Simulation summary

compound & symmetry & case & functional & remark & result & measured \\
\hline
monoclinic cadmium mercury zinc telluride (Cd$_4$HgZnTe$_6$) & Cm, no. 8 & neutral Zn$_\text{Cd}$ defect (site 2 of 4), 36-atom cell, from the pure elements & PBEsol+D3 & doubtful: it includes the strain energy of another functional's geometry & E$_f$ 0.34 eV & - \\
monoclinic Ca$_2$SiS$_8$O$_{28}$ & P2$_1$/c, no. 14 & - & DFT-r2SCAN & - & n-type DOS effective mass 0.76 mₑ; conduction-band effective DOS at 300 K 1.7e+19 cm⁻³; spacing of the two lowest CBs 0.39 eV; hole effective mass m$_h$* 9.8 mₑ; density-of-states mass m$_d$* for holes 11 mₑ; 300 K effective density of valence-band states N$_V$ 9.6e+20 cm⁻³ & - \\
monoclinic erbium nickel indium germanide (Er$_4$Ni$_2$InGe$_4$) & C2/m, no. 12 & - & DFT-r2SCAN & - & plasma energy ħω_p 2.54 eV; rms band velocity at the Fermi level 4.13 ×10⁵ m/s; product of electrical resistivity ρ and carrier mean free path λ 33.3 ×10⁻¹⁶ Ω m²; minimum plasma frequency 2.14 eV; largest intraband plasma frequency 2.92 eV; ρλ along the most favorable axis 26.2 ×10⁻¹⁶ Ω m² & - \\
monoclinic AgBi$_2$Se$_3$Cl & P2$_1$/m, no. 11 & N$_\text{Se}$ defect, site 2e at 0.05 0.25 0.15 & r2SCAN+rVV10 with HSE06 band edges & - & (-1/0) CTL above the VBM 0.00 eV; (-1/0) CTL below the CBM 1.10 eV & - \\
tetragonal La$_2$ScTe$_2$S$_2$ & I4/mmm, no. 139 & - & r2SCAN+rVV10 & - & DOS at the Fermi level 0.56 per eV per atom & - \\
Zr2Pd9Te & P4/mmm & - & DFT-r2SCAN & - & absorption cross section per unit volume of a small sphere in water from 400 to 700 nm 10 μm²/μm³; absorption cross section per unit volume of a small sphere in water from 700 to 1350 nm 3.6 μm²/μm³ & - \\
junction between GaAs$_{0.875}$P$_{0.125}$ and In$_{0.6875}$Ga$_{0.3125}$P, pseudomorphic on GaAs(110) & - & - & HSE06 + SOC & - & E$_c$(second layer) - E$_c$(first layer) -0.00641 eV; E$_v$(first layer) - E$_v$(second layer) 0.313 eV; calculated band gap of the first layer 1.39 eV; calculated band gap of the second layer 1.69 eV & - \\
tetragonal ScTiCu$_4$Ga$_2$ intermetallic & P4/mmm, no. 123 & - & DFT-r2SCAN & - & Re(ε) at 633 nm 1.7; absorptive part ε$_2$ of the complex permittivity for 633 nm light 14 & - \\
NbTe2 & R3m & - & r2SCAN+rVV10 & - & atomic volume 27.6 Å³/atom & NbTe2 (C2/m): volume 26.20 Å³/atom (diffraction) \\
orthorhombic cesium palladium gold oxide (Cs$_2$PdAuO$_4$) & Amm2, no. 38 & - & DFT-r2SCAN & - & magnetic moment 0.12 Bohr magnetons per atom & - \\
trigonal Mg$_2$H$_2$O$_3$ & P$\bar{3}$m1, no. 164 & -3% uniaxial strain along [11-20] & vdW-DF-cx & - & lowest optical phonon frequency at Γ (imaginary shown as negative) 160.3 cm⁻¹ & - \\
cubic PaOs$_3$ intermetallic & Pm$\bar{3}$m, no. 221 & - & r2SCAN+rVV10 & - & density 20.18 g/cm³; energy relative to the most stable decomposition products 107 meV/atom; cohesive energy 8.28 eV/atom; N(E$_F$) 1.00 per eV per atom & - \\
GdGa3O6 & R3 & - & DFT-r2SCAN & - & lowest optical phonon frequency at Γ (imaginary shown as negative) 125.9 cm⁻¹ & - \\
monoclinic lithium bismuth sulfide (LiBi$_4$S$_7$) & Cm, no. 8 & (201)-oriented surface & r2SCAN+rVV10 & - & surface energy per unit area 0.29 J/m² & - \\
tetragonal Ga$_2$AsP(112) [zincblende (110)] deposited on tetragonal HfSiO$_4$(101) & - & - & r2SCAN+rVV10 with HSE06 band edges & - & E$_v$(film) - E$_v$(substrate) 2.34 eV; E$_c$(film) - E$_c$(substrate) -3.19 eV & - \\
Fd-3m YPt2(110) on Fm-3m GeTe(110) & - & - & r2SCAN+rVV10 & this method failed a lab check: work of separation & work per unit area to separate the interface into two free surfaces 2.25 J/m² & - \\